DFT results

At the r2SCAN+U+rVV10 level, Ni2Te3O8 (C2/c) shows a largest atomic moment of 1.69 μB, a magnetisation of 0.00 T and a lead of parallel spins over the best other order of -8 meV per magnetic atom.
According to r2SCAN+U+rVV10, AgMnSbO4F2 (P-1) has a largest atomic moment of 2.54 μB, a magnetisation of 0.00 T and a lead of parallel spins over the best other order of -8 meV per magnetic atom.
According to hybrid DFT (HSE06), tenorite (copper(II) oxide) has a largest atomic moment of 0.70 μB and a magnetisation of 0.00 T. When it is measured, the ordered moment is 0.65 μB (for Cu).
At the DFT (r2SCAN) level, cubic trivanadium silicide (remark: the magnetic order is undecided) shows a largest atomic moment of 0.18 μB, a magnetisation of 0.17 T, a size of the spin polarisation at Fermi level of 32 % and a lead of parallel spins over the best other order of 4 meV per magnetic atom.
According to r2SCAN+rVV10, Cs2Ni33Ge15 (P-3m1) (remark: the magnetic order is undecided) has a largest atomic moment of 0.07 μB, a magnetisation of 0.02 T, a size of the spin polarisation at Fermi level of 31 % and a lead of parallel spins over the best other order of 1 meV per magnetic atom.
According to DFT (r2SCAN), Fe2CuGe2 (Pmma) has a largest atomic moment of 2.37 μB, a magnetisation of 0.00 T, a size of the spin polarisation at Fermi level of 0.00 % and a lead of parallel spins over the best other order of -34 meV per magnetic atom.
According to r2SCAN+U, MoO2 (Pbcn) has a largest atomic moment of 1.19 μB, a magnetisation of 0.67 T, a size of the spin polarisation at Fermi level of 100 % and a lead of parallel spins over the best other order of 7.1 meV per magnetic atom.
At the DFT (r2SCAN) level, Fe3Sn7 (Im-3m) shows a largest atomic moment of 2.57 μB, a magnetisation of 0.00 T, a size of the spin polarisation at Fermi level of 0.00 % and a lead of parallel spins over the best other order of -30 meV per magnetic atom.
According to DFT (r2SCAN), Ti3Mn2CuO (Fd-3m) has a largest atomic moment of 3.26 μB, a magnetisation of 0.00 T, a size of the spin polarisation at Fermi level of 0.00 % and a lead of parallel spins over the best other order of -67 meV per magnetic atom.
According to DFT (r2SCAN), LiBaSrIrO6 (P4/nmm) (remark: the magnetic order is undecided) has a largest atomic moment of 0.72 μB, a magnetisation of 0.00 T, a size of the spin polarisation at Fermi level of 0.00 % and a lead of parallel spins over the best other order of -3.7 meV per magnetic atom.
According to DFT (r2SCAN), Co2NbAl (P63/mmc) has a largest atomic moment of 1.26 μB, a magnetisation of 0.00 T, a size of the spin polarisation at Fermi level of 0.00 % and a lead of parallel spins over the best other order of -72 meV per magnetic atom. As measured, Co2NbAl (L2_1, Fm-3m) has a saturation moment per atom of 0.338 μB. As measured, Co2NbAl (Fm-3m) has an ordered moment of 0.67 μB (for Co).
According to DFT (PBEsol), RbSc8Cl8 (R-3m) (remark: the magnetic order is undecided) has a largest atomic moment of 0.25 μB, a magnetisation of 0.11 T, a size of the spin polarisation at Fermi level of 76 % and a lead of parallel spins over the best other order of 0.0 meV per magnetic atom.
At the r2SCAN+U level, Ca5ZnFe6Te6O36 (P3) (remark: the magnetic order is undecided) shows a largest atomic moment of 3.38 μB, a magnetisation of 0.42 T and a lead of parallel spins over the best other order of 0.0 meV per magnetic atom.
According to DFT (r2SCAN), L12-ordered Mn3Ir has a largest atomic moment of 3.74 μB, a magnetisation of 0.78 T, a size of the spin polarisation at Fermi level of 37 % and a lead of parallel spins over the best other order of -399 meV per magnetic atom. In the lab, it shows an ordered moment of 2.6 μB (L12 (AuCu3 type), for Mn).
At the DFT (r2SCAN) level, Ba5Nb5O14 (P2/m) shows a largest atomic moment of 0.43 μB, a magnetisation of 0.00 T, a size of the spin polarisation at Fermi level of 0.00 % and a lead of parallel spins over the best other order of -12 meV per magnetic atom.
At the DFT (r2SCAN) level, Zn3MoO5 (P1) (remark: the magnetic order is undecided) shows a largest atomic moment of 0.71 μB, a magnetisation of 0.03 T, a size of the spin polarisation at Fermi level of 81 % and a lead of parallel spins over the best other order of -4 meV per magnetic atom.
According to DFT (r2SCAN), NbCrC2 (R-3m) has a largest atomic moment of 2.02 μB, a magnetisation of 0.00 T, a size of the spin polarisation at Fermi level of 0.00 % and a lead of parallel spins over the best other order of -15 meV per magnetic atom.
According to r2SCAN+rVV10, Nb2VS4 (Pbcm) has a largest atomic moment of 2.09 μB, a magnetisation of 0.00 T and a lead of parallel spins over the best other order of -159 meV per magnetic atom.
At the HSEsol level, Ba3NiO4 (R-3c) shows a largest atomic moment of 1.45 μB, a magnetisation of 0.00 T and a lead of parallel spins over the best other order of -3 meV per magnetic atom.
At the r2SCAN+rVV10 level, CoSc2VN4 (P-1) (remark: the magnetic order is undecided) shows a largest atomic moment of 1.93 μB, a magnetisation of 0.14 T, a size of the spin polarisation at Fermi level of 15 % and a lead of parallel spins over the best other order of -2 meV per magnetic atom.
At the DFT (r2SCAN) level, TiNi8Zn3 (Pmma) (remark: the magnetic order is undecided) shows a largest atomic moment of 0.25 μB, a magnetisation of 0.06 T, a size of the spin polarisation at Fermi level of 29 % and a lead of parallel spins over the best other order of 0.4 meV per magnetic atom.
At the DFT (r2SCAN) level, Mn2Co4Si (R-3m) (remark: the magnetic order is undecided) shows a largest atomic moment of 3.20 μB, a magnetisation of 0.00 T, a size of the spin polarisation at Fermi level of 0.00 % and a lead of parallel spins over the best other order of -1 meV per magnetic atom.
According to r2SCAN+rVV10, YZr2Te3 (P-6m2) (remark: the magnetic order is undecided) has a largest atomic moment of 0.32 μB, a magnetisation of 0.06 T, a size of the spin polarisation at Fermi level of 12 % and a lead of parallel spins over the best other order of 0.0 meV per magnetic atom.
According to r2SCAN+U+rVV10, MnSnVO6 (Pbcn) has a largest atomic moment of 2.56 μB, a magnetisation of 0.51 T and a lead of parallel spins over the best other order of 3 meV per magnetic atom.
According to DFT (r2SCAN), Ag3Cu2F9 (R-3c) (remark: the magnetic order is undecided) has a largest atomic moment of 1.11 μB, a magnetisation of 0.28 T and a lead of parallel spins over the best other order of 0.0 meV per magnetic atom.
According to r2SCAN+U, Cu3W2O9 (Pnma) has a largest atomic moment of 0.74 μB, a magnetisation of 0.00 T and a lead of parallel spins over the best other order of -11 meV per magnetic atom.
According to r2SCAN+rVV10, BiRhRuO6 (Pc) (remark: the magnetic order is undecided) has a largest atomic moment of 1.29 μB, a magnetisation of 0.08 T, a size of the spin polarisation at Fermi level of 8 % and a lead of parallel spins over the best other order of -135 meV per magnetic atom.
At the DFT (r2SCAN) level, Cu2MoO3 (Cm) shows a largest atomic moment of 0.73 μB.
According to DFT (r2SCAN), Ca3Ni14Si (Cmmm) (remark: the magnetic order is undecided) has a largest atomic moment of 0.59 μB, a magnetisation of 0.24 T, a size of the spin polarisation at Fermi level of 58 % and a lead of parallel spins over the best other order of 3 meV per magnetic atom.
At the hybrid DFT (HSE06) level, Sm2MnRhO6 (P21/c) (remark: 4f moments left out) shows a largest atomic moment of 3.25 μB, a magnetisation of 0.00 T and a lead of parallel spins over the best other order of -5 meV per magnetic atom.
At the hybrid DFT (HSE06) level, AuSi7(P2O7)8 (P-1) (remark: the magnetic order is undecided) shows a largest atomic moment of 0.40 μB and a magnetisation of 0.01 T.
According to DFT (PBEsol), NaCeZr2N4 (R-3m) (remark: the magnetic order is undecided) has a largest atomic moment of 0.49 μB, a magnetisation of 0.09 T, a size of the spin polarisation at Fermi level of 8 % and a lead of parallel spins over the best other order of 0.0 meV per magnetic atom.